Simulation summary

Q: What does HSE06 with spin–orbit coupling give for holes in triclinic C2H3KN8O2 (P-1) (remark: The holes are so heavy that they may hop rather than move in bands, which the calculation assumes)?
A: The peak thermoelectric power factor per relaxation time at 300 K is 3.5 ×10¹⁰ W/(m K² s), the peak thermoelectric power factor per relaxation time at 600 K is 3.4 ×10¹⁰ W/(m K² s) and the peak thermoelectric power factor per relaxation time at 900 K is 2.9 ×10¹⁰ W/(m K² s).

Task: estimate the r2SCAN meta-GGA result for Sc4NiIrCu2 (R-3m).
Answer: real part of the dielectric function at 633 nm -0.51 and dielectric loss factor ε″ at 633 nm wavelength 11

Q: What does r2SCAN meta-GGA give for tetragonal B2CS (I-42d)?
A: The ωLO,max is 1064 cm^-1.

Q: What does MACE-MPA-0 (machine-learned potential) give for tetragonal LiCa2CuO4 (P4/mmm) (remark: without LO-TO splitting)?
A: The top zone-centre optical mode is 626 cm^-1.

Task: estimate the r2SCAN meta-GGA result for Mg5ZnGa4 (P4/mmm).
Answer: average QTAIM charge of Mg 1.54 e, average QTAIM charge of Zn -1.57 e and average QTAIM charge of Ga -1.54 e

Measurements on Sb2S3 (Pnma) find a thermal conductivity of 1.3 W/(m K) (300 K).
Q: What does r2SCAN+rVV10 give for triclinic Sb2S3 (P-1) (300 K)?
A: The κL along a is 0.88 W m-1 K-1, the lattice thermal conductivity κl in the b direction is 0.89 W m-1 K-1 and the κL,c is 0.52 W m-1 K-1.

Q: What does r2SCAN shifted to the HSE06 gap give for Ag4SiS4 (C2)?
A: The refractive index extrapolated to infinite wavelength is 2.64, the optical dielectric constant is 6.96, the real refractive index (589 nm) is 2.98, the long-wavelength birefringence is 0.217, the birefringence (λ = 589 nm) is 0.366 and the energy at which direct absorption first reaches 1 per micrometre is 2.14 eV.

Q: What does an estimate of Ce³⁺'s light (r2SCAN+U ΔSCF and a learned potential's force constants) give for rhombohedral SrCaBN2Cl (R3m)?
A: The Ce(III) luminescence Stokes shift (est.) is 0.46 eV and the estimated spectral width of each of the two luminescence bands of trivalent cerium at 300 K is 287 meV.

Q: What does r2SCAN meta-GGA give for monoclinic HfTiRuPtSb2 (Cc)?
A: The a-axis lattice constant is 8.824 angstrom, the length of lattice vector b is 8.822 angstrom, the c-axis lattice parameter is 7.618 angstrom, the calculated density is 10.51 g/cm^3, the average distance from each atom to its closest neighbor is 2.664 angstrom and the ∠(a, c) of the conventional cell is 125.3 degrees.

Q: What does r2SCAN meta-GGA give for tetragonal YAsS (P4/nmm)?
A: The formation energy from the elements is -1.8 eV per atom.

Q: What does r2SCAN meta-GGA give for tetragonal MgMn4Ge3 (P4mm)?
A: The total magnetic moment per atom is 0.0 μB per atom.

Task: estimate the HSE06 hybrid DFT result for monoclinic NaAgFeBr5 (C2/c).
Answer: computed energy gap 1.6 eV

Q: What does r2SCAN+rVV10 give for tetragonal CsBaSb (P4/nmm)?
A: The shortest Ba–Sb bond length is 3.47 angstrom and the shortest Cs–Sb bond length is 3.76 angstrom.

Task: estimate the r2SCAN meta-GGA result for TiRh2Cu (P4/mmm).
Answer: average QTAIM charge of Ti 1.53 e, average QTAIM charge of Rh -0.74 e and average QTAIM charge of Cu -0.06 e

Task: estimate the CCSD(T) embedded in RPA+ result for vacancy-mediated O self-diffusion in SrTiO3 (tetragonal, 2+ charge state) (remark: not checked against measurements).
Answer: activation energy for one nearest-neighbor hop (2.77 Å) 0.51 eV

Q: What does r2SCAN meta-GGA give for tetragonal Rb2Pu2O5 (P4/mmm)?
A: The formation energy from the elements is -2.7 eV per atom.

Task: estimate the the Bethe-Salpeter equation (on r2SCAN's bands) result for orthorhombic KMgI3 (Pnma).
Answer: BSE binding energy of the lowest singlet exciton 0.529 eV, E(first non-dark singlet) − E(S1) 90 meV and energy separation from S1 to the first bright excitonic state 90 meV

Q: What does r2SCAN+rVV10 give for tetragonal CdAs2 (P41212) (600 K)?
A: The lattice thermal conductivity κL of an individual 100 nm crystallite along the a axis is 1.1 W m-1 K-1, the b-axis κph within one 100 nm crystallite is 1.1 W m-1 K-1 and the intragranular κ_lat along the c axis (grain size 100 nm) is 1.0 W m-1 K-1.

Q: What does r2SCAN with HSE06 band edges give for a F vacancy (VF) in monoclinic MgAu2F8 (P21/c) (Wyckoff position 4e (0.43, 0.7, 0.28), at the chemical potential limit most favorable to the defect)?
A: The formation energy ΔEf with the Fermi level at the center of the bandgap is 1.05 eV.

Task: estimate the r2SCAN meta-GGA result for monoclinic Nb6C5 (C2/m) (at 300 K).
Answer: median mean free path of heat carriers 130 nm, median phonon group velocity (heat-carrying modes) 2.6 km s⁻¹ and median heat-carrier lifetime 58 ps

Task: estimate the r2SCAN+rVV10 result for CsKCl6 (P2/m).
Answer: principal component of the electric field gradient at the cesium site 4.20 ×10²¹ V/m², electric field gradient asymmetry η at the cesium nucleus 0.12, Cs quadrupolar coupling magnitude 0.348 MHz, highest NQR transition frequency for Cs 0.075 MHz, principal component of the electric field gradient at the potassium site 1.12 ×10²¹ V/m² and electric field gradient asymmetry η at the potassium nucleus 0.20

Q: What does r2SCAN meta-GGA give for tetragonal YRu4Sn6 (I-42m)?
A: The computed energy gap is 0.0 eV.

Q: What does SCAN+rVV10 give for the (110) facet of half-Heusler NaCdAs (d_slab = 13.8 Å)?
A: The surface electron affinity is 3.4 eV.

Task: estimate the DFT-LDA result for K2YSbTe4 (P2/m) (remark: doubtful: it includes the strain energy of another functional's geometry).
Answer: formation energy from the elements -1.0 eV per atom

Task: estimate the r2SCAN with HSE06 band edges result for Zr5Si3 on ZnSe(110) (remark: this method failed a lab check: a barrier's change between two contacts on one III–V crystal; this method failed a lab check: a barrier's change between two nitrides or other such compounds on Si or Ge).
Answer: n-SBH 0.25 eV and p-SBH 2.04 eV

Task: estimate the r2SCAN meta-GGA result for monoclinic Co4PdS8 (C2/m).
Answer: interband part of Im ε(ω) at a photon energy of 3 eV 11 and interband part of Im ε(ω) at a photon energy of 5 eV 6.3

Task: estimate the r2SCAN+rVV10 result for tetragonal Ba4ZnGa (P4/mmm).
Answer: Ba 5p electron count per atom (filled states) 6.0, occupied Ba 5p band center relative to the Fermi level -14.27 eV, Zn 3d electron count per atom (filled states) 10, occupied Zn 3d band center relative to the Fermi level -7.13 eV, Ga 4s electron count per atom (filled states) 1.7 and occupied Ga 4s band center relative to the Fermi level -5.56 eV

Q: What does r2SCAN+rVV10 give for monoclinic Ba3Ge2P4 (P21/c) (remark: without LO-TO splitting)?
A: The top zone-centre optical mode is 331 cm^-1.

Q: What does r2SCAN meta-GGA give for monoclinic Y2RhGeSi (C2/m)?
A: The Y 4d contribution to N(EF) in states per eV per Y atom is 0.50, the Rh 4d contribution to N(EF) in states per eV per Rh atom is 0.41, the Ge 4s contribution to N(EF) in states per eV per Ge atom is 0.016, the Ge 4p contribution to N(EF) in states per eV per Ge atom is 0.32 and the Si 3p contribution to N(EF) in states per eV per Si atom is 0.14.

Task: estimate the r2SCAN+U result for orthorhombic MnO(PO4) (Pnma).
Answer: cell volume per atom 11 Å³/atom

Task: estimate the r2SCAN meta-GGA result for orthorhombic Rb2NiCo2S4 (Fmmm).
Answer: average spin moment ms per Co site including the moments it induces 1 μB

Q: What does r2SCAN+rVV10 give for a film of Zr(10-11) on FeSe2(001) (remark: this method failed a lab check: work of separation)?
A: The work of separation is 3.38 J/m2.